When Mg2GeO4 (spinel, Fd-3m) is measured, the refractive index is 1.768 (at 589 nm). With DFT (PBEsol), we obtain for Mg2GeO4 [I-42d] an average electronic part of the relative permittivity of 3.078, a n∞ (orientational average) of 1.754 and a double refraction (ne − no) of -0.015.
When unstrained In2O3 (Ia-3) is measured, the electronic permittivity is 4.5 and the refractive index is 2.093 (at 589.3 nm, minimum-deviation prism). Calculations on In2O3 [Pbcn] (+1.5% biaxial strain in the (001) plane) with DFT (PBEsol) (remark: doubtful) yield an average electronic part of the relative permittivity of 5.587 and a n∞ (orientational average) of 2.364.
With r2SCAN+D3(BJ)-ATM, we obtain for orthorhombic ordered MgSn₀.₅Ge₀.₅N₂ [Pmn2₁, no. 31] an average electronic part of the relative permittivity of 5.123 and a n∞ (orientational average) of 2.263.
With DFT (PBEsol), we obtain for GaAlAs2 [P-4m2] (+1.8% shear strain between [100] and [001]) (remark: doubtful) an average electronic part of the relative permittivity of 11.42 and a n∞ (orientational average) of 3.380.